Computed values

GeSb2Se4 (R-3m) by DFT-r2SCAN → calculated Eg^dir 0.56 eV
tetragonal Ca2CoGa4Ge2 (I4/mmm, tetragonal) by r²SCAN, from the optical spectrum → plasma frequency ωp of the free electrons 3.17 eV
orthorhombic KSe (Immm, orthorhombic) by r²SCAN+rVV10 → total magnetic moment per atom 0.0 μB per atom
Gd8C8Br3 (Pmm2) by DFT-r2SCAN → ρ 6.89 g/cc, cohesive energy 5.89 eV/atom, D(EF) 0.24 per eV per atom
FeNF3 (R-3m) by r²SCAN+U → enthalpy of formation -2.1 eV/atom
monoclinic In5Al2GaS8 (C2, monoclinic) by DFT-r2SCAN → enthalpy of formation -0.8 eV/atom
CaCu5-type LaCu5 (P6/mmm) by DFT (LDA) → density of states N(E) averaged over approximately EF ± 0.2 eV 0.653 states/eV per atom
orthorhombic ScReB4 (Cmmm, orthorhombic) by DFT-r2SCAN → enthalpy of formation -0.6 eV/atom
orthorhombic YSn (Cmcm, orthorhombic) by DFT-r2SCAN → total magnetic moment per atom 0.0 μB per atom
cubic LuNiCu4 (F-43m, cubic) by PBEsol, quasi-harmonic to first order → direction-averaged linear CTE at 300 K from PBEsol 16.4 ppm/K, PBEsol mean coefficient of linear thermal expansion (CLTE) between 300 and 1000 K 17.1 ppm/K, GGA-PBEsol mean Grüneisen coefficient at 300 K 2.25, PBEsol temperature derivative of pressure at constant volume at 300 K 6.78 MPa/K
cubic YPt (Pm-3m, cubic), (111) surface by DFT-PBE → work function φ 3.2 eV
tetragonal CsHg2Cl5 (I4/mcm, tetragonal) by DD-r²SCANH with spin-orbit coupling → calculated VBM–CBM gap 5.2 eV
CaF2-type NiSi2, at p = 6 GPa by DFT-PBE (remark: without LO-TO splitting) → maximum zone-center phonon frequency (no LO-TO splitting) 341 cm^-1
tetragonal KAuCl2 (I4/mcm, tetragonal) by r²SCAN+rVV10 → total magnetic moment per atom 0.0 μB per atom
PdGa2S4 (Imma) by r²SCAN+rVV10 → enthalpy of formation -0.6 eV/atom
CdCN2 (I-4m2) by DFT-r2SCAN → enthalpy of formation 0.0 eV/atom
hexagonal PbThF6 (P-6m2, hexagonal) by DFT-PBE → atomic volume 15 Å3/atom
triclinic NaCu2VSe4 (P1, triclinic) by r²SCAN+rVV10 → ρ 4.64 g/cc, decomposition energy ΔEd (compound minus competing phases) 24 meV atom⁻¹, cohesive energy 3.84 eV/atom
calcite-type ZnCO3 by PET-OMAD-S (machine-learned potential) → elastic constant C44 43.00 GPa, maximum zone-centre vibrational frequency of the computational cell 1392 cm^-1, Poisson's ratio (Voigt–Reuss–Hill average) 0.301, aggregate compressional wave velocity VP 6.765 km s⁻¹, polycrystalline shear wave velocity 3.607 km s⁻¹, ΘD (elastic) 569.9 K
monoclinic RhVO4 (P2_1/c, monoclinic) by DFT-r2SCAN → ρ 5.98 g/cc, decomposition energy ΔEd (compound minus competing phases) -21 meV atom⁻¹, cohesive energy 5.41 eV/atom
tetragonal AgAlH4 (I-4, tetragonal) by DFT-HSE06 → calculated VBM–CBM gap 4.3 eV
Cs3VTe4 (I-43m) by DFT-HSE06 → calculated Eg^dir 1.70 eV
triclinic Hg3PoF6 (P1, triclinic) by optB86b-vdW → atomic volume 20 Å3/atom
hexagonal close-packed Ca, starting from the Cmcm structure by DFT-r2SCAN → atomic volume 43 Å3/atom; vs experimental value: Ca (Fm-3m): volume 43.93 Å³/atom (298 K, diffraction)